First-principles data

r2SCAN+rVV10 predicts that tetragonal NaAl₃Ge [P4/nmm] has a mean atomic volume of 18.7 Å^3/atom.

r2SCAN meta-GGA gives rhombohedral Mg₃In₂ [R-3m] a mean atomic volume of 23.3 Å^3/atom.

Experimentally, SrO2 (I4/mmm) has a volume of 13.76 Å³/atom (diffraction). GGA-PBEsol gives SrO2 [I4/mmm] a mean atomic volume of 13.7 Å^3/atom.

r2SCAN meta-GGA gives monoclinic FeCoH [P2/m] a mean atomic volume of 9.7 Å^3/atom.

r2SCAN+rVV10 predicts that PbFCl-type CaBrF has a mean atomic volume of 19.8 Å^3/atom.

r2SCAN+U+rVV10 predicts that tetragonal CrTiF₈ [I4/mcm] has a mean atomic volume of 15.0 Å^3/atom.

MS0 gives HfAuCuAl [F-43m] a mean atomic volume of 16.0 Å^3/atom.

HSE06 hybrid DFT predicts that hexagonal Cu₃C [P6₃22] has a mean atomic volume of 11.4 Å^3/atom.

GGA-PBEsol gives Zr2Ta2CN [P2/m] a mean atomic volume of 14.7 Å^3/atom.

Experiment gives GeSe (Pnma) a volume of 22.57 Å³/atom (diffraction). r2SCAN+rVV10 gives alpha-GeSe [Pnma] a mean atomic volume of 23.7 Å^3/atom.

r2SCAN meta-GGA gives rhombohedral Ga₅P₂As₂Sb [R3m] a mean atomic volume of 22.9 Å^3/atom.

GGA-PBEsol gives Mg3V2O8 [Cmce] (-0.5% biaxial strain in the (001) plane) a mean atomic volume of 11.0 Å^3/atom.

GGA-PBEsol gives orthorhombic FeCu₂ [Fmmm] ((001) plane strained biaxially by +0.75%) (remark: not the ground state) a mean atomic volume of 11.3 Å^3/atom.

When BaNbO3 (Pm-3m) is measured, the volume is 13.18 Å³/atom (diffraction). r2SCAN meta-GGA gives cubic perovskite BaNbO3 [Pm-3m] a mean atomic volume of 13.8 Å^3/atom.

r2SCAN+rVV10 gives orthorhombic ordered In₀.₂Al₀.₈Sb [Imm2] a mean atomic volume of 30.2 Å^3/atom.

PET-OMat-S (machine-learned potential) gives monoclinic ordered LaSn₀.₂₅Ge₀.₇₅ [Cm] a mean atomic volume of 28.5 Å^3/atom.

PET-MAD-S 1.6+D3(BJ) (machine-learned potential) predicts that orthorhombic NaLi₂Zr₃Rh₃Sn₃ [Imm2] has a mean atomic volume of 17.0 Å^3/atom.

r2SCAN meta-GGA gives Sc4S3 [R-3m] a mean atomic volume of 19.0 Å^3/atom.

MACE-MPA-0 (machine-learned potential) predicts that trigonal MgZn₅S₆ [P3m1] has a mean atomic volume of 20.7 Å^3/atom.

HSE06 hybrid DFT predicts that rhombohedral CsCl₃ [R-3m] has a mean atomic volume of 50.2 Å^3/atom.

r2SCAN meta-GGA predicts that rhombohedral Ga₇As₆Sb [R3m] ((0001) plane strained biaxially by +3%) has a mean atomic volume of 24.7 Å^3/atom.

r2SCAN+D3(BJ)+SOC gives rhombohedral In₂Ga₂S₃Se [R3m] ((0001) plane strained biaxially by +2%) a mean atomic volume of 25.4 Å^3/atom.

r2SCAN meta-GGA gives hexagonal Mo₂BSn [P6₃/mmc] a mean atomic volume of 15.0 Å^3/atom.

r2SCAN+rVV10 predicts that ScS2 [C2/m] has a mean atomic volume of 20.9 Å^3/atom.